Simulation summary

According to r²SCAN, BaSr2Ti2O7 (I4/mmm) has a volume of 13.3 Å³ per atom.
At the PET-OMat-S (machine-learned potential) level, AlAgO2 (P63/mmc, hexagonal) (at 2 GPa) shows a volume of 11.2 Å³ per atom. When AlAgO2 (P63/mmc) at ambient pressure is measured, the volume is 11.09 Å³/atom (diffraction).
At the r²SCAN level, NiMg5B2 (I4/mcm, tetragonal) (spin-unpolarized) shows a volume of 15.1 Å³ per atom.
At the revPBE level, cubic TiPbO3 shows a volume of 12.7 Å³ per atom. Experiment gives TiPbO3 (P4mm) a volume of 12.66 Å³/atom (90 K, diffraction).
At the r2SCANh level, CuGaO5P (C2/c, monoclinic) shows a volume of 10.4 Å³ per atom.
According to r²SCAN, GaPd2Nb2 (I4/mmm, tetragonal) has a volume of 15.8 Å³ per atom.
According to r²SCAN, Li4CrS2Br3 (P-3m1) has a volume of 18.1 Å³ per atom.
At the GGA-PBE level, ScGa2Al3N6 (C2/m) shows a volume of 9.4 Å³ per atom.